* KSc2F7 (space group Cmmm), point defect v_Sc⁰, Sc-rich conditions: r2SCAN meta-GGA defect formation energy 19.33 eV
* ScTaP (space group Pnma), at 300 K: r2SCAN meta-GGA frequency below which heat is carried (50%) 74 cm-1, frequency below which heat is carried (90%) 163 cm-1
* amorphous Y79Al16La5 oxide: r²SCAN with HSE06's shift (remark: a learned potential made the glass) theoretical Tauc gap 5.358 eV, refractive index at 633 nm 1.955
* Ca3Mg7Ir4 (space group C2/m): r2SCAN meta-GGA resistivity times mean free path along worst axis 40.5 ×10⁻¹⁶ Ω m²
* Sc2AsS (space group R-3m): r2SCAN meta-GGA plasma energy 4.9 eV, root mean square Fermi speed 0.69 ×10⁶ m/s, states of both spins at Fermi level 0.37 per eV per atom, electron phonon coupling lambda 0.32, transport electron phonon coupling 0.41, phonon energy below which half of the transport coupling lies 24 meV
* monoclinic FeGe, (110) slab: r2SCAN meta-GGA work function 4.77 eV
* BSi2As (space group I-42d), +1% equibiaxial strain in (100): DFT-LDA lowest optical phonon at the zone centre (negative if imaginary) 149.7 cm⁻¹
* Ca5ZnIn4 (space group P4/mmm), (110) slab, 10.7-Å-thick slab: HSE06 hybrid DFT (remark: doubtful: the cells may differ in a second way, such as a distortion that only some of them made, so their differences needn't come from the stated change) density of states within about 0.2 eV of the Fermi level 0.435 states/eV per atom
* amorphous Ti63Al20La17 oxide: r²SCAN+rVV10 (remark: a learned potential made the glass; this method failed its lab check; its conductivities tend to be low) Allen-Feldman thermal conductivity (600 K) 1.26 W/(m K)
* CuCo2S4 (space group Fd-3m), (110) slab, outermost layer S, subsurface Co: r2SCAN meta-GGA work function 5.47 eV
* amorphous Al0.82Hf0.18O0.667N0.615: r²SCAN+rVV10 (remark: a learned potential made the glass) density 4.67 g/cm³
* CoFeF4 (space group P21/c): r²SCAN+U shear modulus 34.3 GPa, Young's modulus 93.6 GPa, Poisson ratio 0.36, density 4.42 g/cm³, hydrostatic bulk modulus 112 GPa, universal anisotropy index 3.0
* Nb3Te4Se2 (space group P3m1): r²SCAN+rVV10 mean Bader basin volume (Nb) 15.3 Å³, mean Bader basin volume (Te) 33.4 Å³, mean Bader basin volume (Se) 30.4 Å³
* Tb4Ir7Ge6 (space group Im-3m): r2SCAN meta-GGA density 13.69 g/cm³, energy above competing phases -67 meV/atom, states at Fermi level 0.30 per eV per atom
* amorphous Zr16.67Si16.67O66.67, point defect Nb_Zr, averaged over sites: HSE06 hybrid DFT (remark: this method missed its lab check; a learned potential made the glass; only 2 of 6 sites gave a value) vertical level above valence band (charge 0 to -1) 5.41 eV, vertical level below conduction band (charge 0 to -1) 0.09 eV
* Ba3Lu4O9 (space group R3), electrons: HSE06 + SOC highest power factor over relaxation time (300 K) 5.0 ×10¹⁰ W/(m K² s), highest power factor over relaxation time (600 K) 8.9 ×10¹⁰ W/(m K² s), highest power factor over relaxation time (900 K) 13 ×10¹⁰ W/(m K² s)
* HfSnSe4 (space group P2/m): vdW-DF2 lowest optical phonon at the zone centre (negative if imaginary) 27.00 cm⁻¹
* Sr6Cu2AuBi3 (space group Immm), lattice fixed to that of Ca6Cu2AuBi3: PET-MAD-S 1.6 (machine-learned potential) lowest optical phonon at the zone centre (negative if imaginary) 35.52 cm⁻¹
* FeSO4 (space group Pnma): r²SCAN+U bulk over shear modulus 1.91, longitudinal sound speed 6.07 km/s, transverse sound speed 3.37 km/s, mean sound speed 3.75 km/s, Debye temperature 489 K, minimum lattice thermal conductivity 1.4 W/(m K)
* Sr4MgRe2O12 (space group R-3m), electron carriers: r²SCAN + SOC Seebeck coefficient at 300 K (doping 1e+18 per cm³) -717 μV/K, Seebeck coefficient at 300 K (doping 1e+19 per cm³) -518 μV/K, Seebeck coefficient at 300 K (doping 1e+20 per cm³) -321 μV/K, Seebeck coefficient at 300 K (doping 1e+21 per cm³) -133 μV/K
* Ra3Sc2O5F2 (space group I4/mmm): r2SCAN meta-GGA mean electron mass 0.49 electron masses
* Sr2Rh3IrGa4 (space group P-4m2): r2SCAN meta-GGA electrons per atom (filled shells, Rh 4d) 8.5, band centre from the Fermi level (filled shells, Rh 4d) -2.25 eV, electrons per atom (filled shells, Ir 5d) 8.2, band centre from the Fermi level (filled shells, Ir 5d) -2.33 eV, electrons per atom (filled shells, Ga 4s) 1.3, band centre from the Fermi level (filled shells, Ga 4s) -6.71 eV
* FeAsO4 (space group I-4): r²SCAN+U volume 17.8 Å³ per atom [experiment: FeAsO4 (P21/c): volume 12.36 Å³/atom (diffraction)]
* EuFe2Si2 (space group I4/mmm): r2SCAN meta-GGA unscreened plasma energy of free electrons 1.99 eV, lowest plasmon 16.03 eV, sunlight absorbed by an opaque piece 48 %, daylight through a 10 nm film 28 %, mean interband ε2 from 800 to 2500 nm 33
* amorphous B67Si24N9 (density 2.292 g/cm³): r²SCAN+rVV10 (remark: a learned potential made the glass; this method failed its lab check; its conductivities tend to be low) Allen-Feldman thermal conductivity at 300 K 0.990 W/(m K), thermal diffusivity at 300 K 0.449 mm²/s
* Y2AcS4 (space group Cmcm): r2SCAN meta-GGA unscreened plasma energy of free electrons 2.53 eV, least unscreened plasma energy over polarisations 1.55 eV, lowest plasmon 1.61 eV, width of clear window above plasmon 2.22 eV, sunlight absorbed by an opaque piece 72 %, daylight through a 10 nm film 89 %
* NaCl-type SmS, 4f states included as valence states: DFT-LDA bulk modulus 73 GPa [experiment: bulk modulus 47.5 GPa (approximate value)]
* ErPdBi (space group F-43m): HSE06 hybrid DFT elastic constant C33 140 GPa, elastic constant C44 47.5 GPa, elastic constant C66 47.5 GPa
* cubic perovskite SrSiO3: r2SCAN meta-GGA bulk modulus 229 GPa [experiment: bulk modulus 211 GPa (diamond-anvil cell P-V data)]
* Co(C10H8N2)(C2O4) (space group C2): r²SCAN+rVV10 electron mass (normal to the bc plane) 2.6 m_e, electron mass (along c) 13 m_e, electron mass (along b) 33 m_e
* Al3NPAs (space group P3m1), +2% uniaxial strain along [1-100]: PET-OMAD-S (machine-learned potential) lowest optical phonon at the zone centre (negative if imaginary) 48.20 cm⁻¹
* Y3MoB7 (space group Cmcm): r2SCAN meta-GGA states at the Fermi level 0.17 per eV per atom